Within DFT (r2SCAN), Ca2MgGeN [P4/mmm] is found to have a L* (CIELAB colour) of 60, a redness (a*) of 6, a b* of -7 and a CIELAB chroma C* of 9.

Within revTPSS, ordered Sn0.5Ge0.5 [P3m1, No. 156] is found to have a volume per atom of 29 Å³/atom.

intermetallic La3Ni3Al [Cmcm, No. 63] was studied in DFT (r2SCAN), where its rigidity modulus equals 7.5 GPa, its modulus of elasticity in tension equals 21.6 GPa, its transverse contraction ratio equals 0.44, its density ρ equals 6.84 g/cc, its B equals 60.1 GPa and its Ranganathan–Ostoja-Starzewski anisotropy index equals 6.2.

Hf3C2N(010) surface [Immm, No. 71] (terminated by Hf3C2N over Hf3C2N) was studied in DFT (r2SCAN), where its azimuthally averaged tensile surface stress equals 3.1 N/m.

Within DFT (r2SCAN), Na5TlO4 (sodium thallium oxide) [Pbca, No. 61] is found to have an electron effective mass m* of 0.42 m_0.

CaSnS2F [P4/nmm, No. 129] was studied in r²SCAN+rVV10, where its density of states at the Fermi level equals 0.13 per eV per atom.

Within DFT (r2SCAN), La2Cu2AsO2S [P4mm] is found to have an absorption cross section per particle volume (C_abs/V) for a small sphere immersed in water, 400 to 700 nm of 3.9 μm²/μm³ and an absorption cross section per particle volume (C_abs/V) for a small sphere immersed in water, 700 to 1350 nm of 13 μm²/μm³.

Ti5C2N3 [Immm, No. 71] (+3% biaxial strain in the (001) plane, other dimensions held) was studied in DFT (r2SCAN), where its near-Fermi-level density of states (DOS, window half-width ≈ 0.2 eV) equals 0.364 states/eV per atom, its energy relative to the unstrained structure equals 35.74 meV per atom and its ⟨σ∥⟩ (tension positive) equals 18.41 GPa.

Ni(111) on B-ended MgB2(0001) (aluminium diboride structure) was studied in r²SCAN+rVV10 (remark: this method failed its lab check), where its separation work equals 5.12 J/m2, its Wad (capped at 2γ_metal) equals 4.94 J/m2 and its contact angle θ equals 0 deg.

intermetallic Ba5Ca [Amm2, No. 38] was studied in DFT (r2SCAN), where its cell length a equals 7.251 angstrom, its cell length b equals 4.384 angstrom, its unit-cell edge length c equals 23.16 angstrom, its density ρ equals 3.278 g/cc, its average distance from each atom to its closest neighbor equals 4.330 angstrom and its minimum atomic pair distance r_min equals 4.300 angstrom.

Experiment gives Bi2WO6 (Pca21) a volume of 13.53 Å³/atom (296 K, diffraction). Within DFT (r2SCAN), Bi2WO6 (bismuth tungstate) [P321, No. 150] is found to have a volume per atom of 14 Å³/atom.

intermetallic ScRu2Ga [Fm-3m, No. 225] was studied in DFT (r2SCAN), where its reflectance at a wavelength of 450 nm equals 29 %, its reflectance at a wavelength of 550 nm equals 36 %, its reflectance at a wavelength of 633 nm equals 35 % and its reflectance at a wavelength of 650 nm equals 46 %.

Li replacing Be in K2Na4Be2O5 (potassium sodium beryllium oxide) [P4_2/mnm, No. 136] was studied in r²SCAN with HSE06 band edges (remark: further charges may be stable), where its 300 K emission peak width (FWHM) for capture of a CBM electron by the 0 charge state equals 0.61 eV.

intermetallic La2Ni4ZnTl3 [P-4m2, No. 115] was studied in DFT (r2SCAN), where its near-Fermi-level density of states (DOS, window half-width ≈ 0.2 eV) equals 0.823 states/eV per atom.

Co6GaB2 (cobalt gallium boride) [Immm, No. 71] was studied in r²SCAN with spin–orbit coupling, where its spin magnetization equals 0.99 T.

LiFeV(P2O7)2 [P1] was studied in r²SCAN+U, where its Fe 3d orbital occupancy per atom equals 5.6, its barycentre of the filled part of the Fe 3d band referenced to the valence band edge Ev equals -6.13 eV, its V 3d orbital occupancy per atom equals 2.9, its barycentre of the filled part of the V 3d band referenced to the valence band edge Ev equals -3.47 eV, its P 3p orbital occupancy per atom equals 1.1 and its barycentre of the filled part of the P 3p band referenced to the valence band edge Ev equals -5.94 eV.

Y5CuPb3 [P63/mcm] was studied in DFT (r2SCAN), where its worst-axis ρ0λ equals 56.5 ×10⁻¹⁶ Ω m².

Within DFT (r2SCAN), Lu4Hf3O12 (lutetium hafnium oxide) [P-1, No. 2] is found to have a temperature derivative of the conduction band minimum energy at room temperature without thermal expansion of -0.49 meV/K, a CBM ZPR (fixed lattice) of -267 meV and an electron–phonon renormalisation of the conduction band minimum at room temperature with fixed lattice parameters of -351 meV.

Within DFT (r2SCAN), Li3Bi2NpSe6 (lithium bismuth neptunium selenide) [C2/m, No. 12] is found to have a principal component of the electric field gradient at the bismuth site of -2.16 ×10²¹ V/m², an asymmetry parameter of the electric field gradient at Bi of 0.34, an unsigned quadrupole coupling constant (QCC) of Bi of 22.1 MHz and a Bi NQR frequency ν_NQR (highest line) of 3.64 MHz.

intermetallic EuPb3 [Pm-3m, No. 221] was studied in DFT-PBEsol, where its a-axis resistivity at room temperature equals 19 μΩ cm and its ρ (I ∥ c) at room temperature equals 21 μΩ cm.

Within r²SCAN+rVV10, NbSiSe [P4/nmm, No. 129] is found to have a rigidity modulus of 42.6 GPa, a modulus of elasticity in tension of 105 GPa, a transverse contraction ratio of 0.24, a density ρ of 6.00 g/cc, a B of 49.1 GPa and a Ranganathan–Ostoja-Starzewski anisotropy index of 6.1.

Within DFT (r2SCAN), a chemically disordered alloy of ScAg3Au [I4/m, No. 87] is found to have a volume per atom of 18 Å³/atom.

Within hybrid DFT (HSE06), Sr2NaO2Br [R-3m, No. 166] is found to have a calculated direct band gap of 3.626 eV.

A neutral Ti antisite on the Mo site (site 3 of 3) in TiMo3Se8 (titanium molybdenum selenide) [Pmm2, No. 25] (48-atom cell, from the pure elements) was studied in rVV10, where its defect formation energy equals -0.6 eV.

Within r²SCAN with spin–orbit coupling, hole-type charge carriers in TlScS2 (thallium scandium sulfide) [P6_3/mmc, No. 194] (remark: The undoped crystal's own electrons and holes change the coefficient by 10 μV/K or more up to 10¹⁸ per cm³ at 900 K, and the second set's often at heavier doping and lower temperature too. Those values hang on the gap, and on giving electrons and holes the same relaxation time. r2SCAN usually makes a gap too narrow. HSE06 gives these bands a gap of 1.27 eV) is found to have a peak relaxation-time-normalized power factor at room temperature of 3.5 ×10¹⁰ W/(m K² s) and a peak relaxation-time-normalized power factor at 600 K of 9.0 ×10¹⁰ W/(m K² s).

ordered In0.5Ga1.5O3 [P-1, No. 2] (at 300 K) was studied in DFT (r2SCAN), where its 100 × F_cubic/F_harmonic at classical thermal displacements equals 15, its percentage contribution of four-phonon processes to the scattering of heat-carrying phonons equals 4 and its tunnelling contribution as a percentage of thermal conductivity equals 4.

Within r²SCAN+U, CuAl2(P2O7)2 [P2_1/c, No. 14] is found to have a minimum phosphorus–oxygen bond distance d_min of 1.48 angstrom, a minimum aluminum–oxygen bond distance d_min of 1.83 angstrom and a minimum copper–oxygen bond distance d_min of 1.92 angstrom.

LaNb3O8 (lanthanum niobium oxide) [Amm2, No. 38] was studied in r²SCAN, from the optical spectrum, where its intraband plasma frequency equals 3.30 eV.

Within DFT (r2SCAN), Sr4NiZn3 [Pmm2] is found to have a reflectance at a wavelength of 450 nm of 56 %, a reflectance at a wavelength of 550 nm of 61 %, a reflectance at a wavelength of 633 nm of 64 % and a reflectance at a wavelength of 650 nm of 65 %.

Within DFT-PBEsol, intermetallic CaLu2Au3 [P4/mmm, No. 123] is found to have an electrical resistivity at 300 K of 17 μΩ cm.

Within DFT (r2SCAN), La2Co3RuP4 [P-4m2] is found to have a worst-axis ρ0λ of 58.6 ×10⁻¹⁶ Ω m².

Within r²SCAN+rVV10, PtTeSe4 [C2/m, No. 12] is found to have a compression modulus of 35 GPa.